Computed values

Mg on Sc's site in Y3ScO6 [R-3] (site 3a at 0 0 0, in the growth that favours it most) was studied in r2SCAN with HSE06 band edges, where its defect formation energy at the valence band maximum (q = +1) equals 1.30 eV, its defect formation energy at the valence band maximum (q = 0) equals 1.79 eV and its defect formation energy at the valence band maximum (q = -1) equals 2.84 eV.
Within r²SCAN, MgIr2Si2 [I4/mmm] is found to have a resistivity–mean free path product along the worst axis of 18.3 ×10⁻¹⁶ Ω m².
Within LDA, the (100) surface of CdHgZn3Se5 [Imm2] (slab thickness = 6.2 Å) is found to have a surface IP of 5.42 eV.
Within r²SCAN, Sr2PtCu3Ge4 [P-4m2] is found to have a ΔEf of -0.47 eV/atom.
Within r2SCAN with HSE06 band edges, Mn on Ta's site in KNaNdTaO5 [P4/nmm] (remark: further charges may be stable) is found to have a ZPL (e⁻ capture at q = 0) of 2.94 eV, a Franck–Condon relaxation energy on electron trapping by the 0 charge state of 1.20 eV, an average phonon energy ⟨ħω⟩ for electron trapping at a defect of charge 0 of 72 meV, a lower bound on the electron–phonon coupling strength (Huang–Rhys S) for electron capture at defect charge 0 of 16.7, a classical barrier for nonradiative electron capture in the 0 charge state of 0.64 eV and an emission peak energy for radiative electron capture in charge state 0 of 1.75 eV.
rock-salt SrO [Fm-3m] was studied in r²SCAN, where its low-frequency dielectric constant equals 16.9. Experiment gives it a static permittivity of 13.3 (273 K, dielectric measurement at 2 MHz).
BiSe2 [C2/m] was studied in rev-vdW-DF2, where its mass density equals 7.31 g/cm³ and its formation energy ΔEcp relative to the most competing phases equals 25 meV/atom.
Within r2SCAN+rVV10, CsRbSiTe2S [C2/m] is found to have an average volume per atom of 39.1 Å^3/atom.
SrPdGa [Pbcm] was studied in r²SCAN, where its ε1 at 633 nm equals -6.9 and its ε2 at 633 nm equals 19.
Within r2SCAN and r2SCAN+rVV10, AgBiSeS [P6_3mc] (remark: signs depend on the cell's orientation) is found to have an electronic contribution to the Pockels coefficient r51 of 2.79 pm/V, an electronic contribution to the Pockels coefficient r33 of -1.49 pm/V and an electronic contribution to the Pockels coefficient r13 of 1.80 pm/V.
PrNdCu2O2S2 [P4mm] was studied in r²SCAN, where its average atomic basin volume of praseodymium from Bader analysis equals 17.8 Å³, its average atomic basin volume of neodymium from Bader analysis equals 17.2 Å³, its average atomic basin volume of copper from Bader analysis equals 12.7 Å³, its average atomic basin volume of oxygen from Bader analysis equals 12.8 Å³ and its average atomic basin volume of sulfur from Bader analysis equals 22.9 Å³.
Y4PdGa3 [Pmm2] was studied in r²SCAN, where its mean Bader charge on yttrium atoms equals 1.59 e, its mean Bader charge on palladium atoms equals -1.87 e and its mean Bader charge on gallium atoms equals -1.49 e.
Y3Cu4Zn4 [Immm] was studied in r²SCAN, where its unscreened plasma frequency equals 5.05 eV, its Fermi velocity vF (rms) equals 5.38 ×10⁵ m/s, its ρ·λ equals 11.0 ×10⁻¹⁶ Ω m², its smallest principal plasma frequency equals 4.27 eV, its highest plasma frequency ωp in any direction equals 5.41 eV and its resistivity × MFP along the best axis equals 9.39 ×10⁻¹⁶ Ω m².
Within r2SCAN with spin–orbit coupling, holes in HgCdS2 [Pmn21] (remark: The undoped crystal's own electrons and holes change the coefficient by 10 μV/K or more up to 10¹⁸ per cm³ at 600 K and up to 10¹⁹ at 900 K, and the second set's often at heavier doping and lower temperature too. Those values, of which some even have their sign reversed, hang on the gap, and on giving electrons and holes the same relaxation time. r2SCAN usually makes a gap too narrow. HSE06 gives these bands a gap of 1.25 eV) is found to have a Seebeck coefficient S at T = 600 K and doping concentration 1e+18 cm⁻³ of 632 μV/K, a Seebeck coefficient S at T = 600 K and doping concentration 1e+19 cm⁻³ of 447 μV/K, a Seebeck coefficient S at T = 600 K and doping concentration 1e+20 cm⁻³ of 260 μV/K and a Seebeck coefficient S at T = 600 K and doping concentration 1e+21 cm⁻³ of 109 μV/K.
Within r2SCAN+D3(BJ), Zr3S5Te [P3m1] is found to have a ΔEf of -1.72 eV/atom.
NaSrP [F-43m] was studied in PET-OMAD-S (machine-learned potential), where its wavenumber of the lowest-lying optical phonon at the Brillouin zone centre (negative if imaginary) equals 158.6 cm⁻¹.
A F-on-O substitution in CaBi4O9 [P2/c] (Wyckoff position 4g (0.27, 0.05, 0.95), in equilibrium with the host's decomposition products) was studied in r2SCAN with HSE06 band edges (remark: further charges may be stable), where its E_form (EF at midgap) equals 0.73 eV.
Co2O(PO4) [C2/c] (at 600 K) was studied in r2SCAN+U, where its lattice thermal conductivity equals 3.4 W/mK, its κ_lat without phonon-isotope scattering equals 3.4 W/mK, its κph with boundary scattering for 100 nm grains equals 2.9 W/mK, its thermal diffusivity due to phonons equals 1.0 mm²/s, its constant-volume heat capacity equals 3.39 MJ/(m³ K) and its heat-capacity-weighted mean anharmonic linewidth relative to frequency (%) equals 4.4.
Within r²SCAN, NbAsO4 [P2_1/c] is found to have a ΔEf of -2.18 eV/atom.
Within r²SCAN, ZrIn [P4/mmm] is found to have a CIE L* of 73, a colour parameter a* of 4, a b* coordinate in CIELAB colour space of 0.00 and a CIE 1976 a,b chroma of 4.
Within r2SCAN+U shifted to the HSE06 gap, FeBrO2 [P2/c] is found to have a refractive index at 22° from [001] at a wavelength of 589 nm of 2.71, a refractive index along the b axis at 589 nm of 2.77 and a refractive index at 589 nm in a direction 47° from the a axis of 3.90.
Mn2FeGe [F-43m] was studied in HSE (remark: doubtful), where its wavenumber of the lowest-lying optical phonon at the Brillouin zone centre (negative if imaginary) equals 137.6 cm⁻¹.
Within r²SCAN, PdCu4Ge [C2/m] is found to have a ΔEf of -0.08 eV/atom.
ScZnCoGa [F-43m] was studied in GGA-PBEsol, where its Debye temperature from elastic constants equals 313.8 K.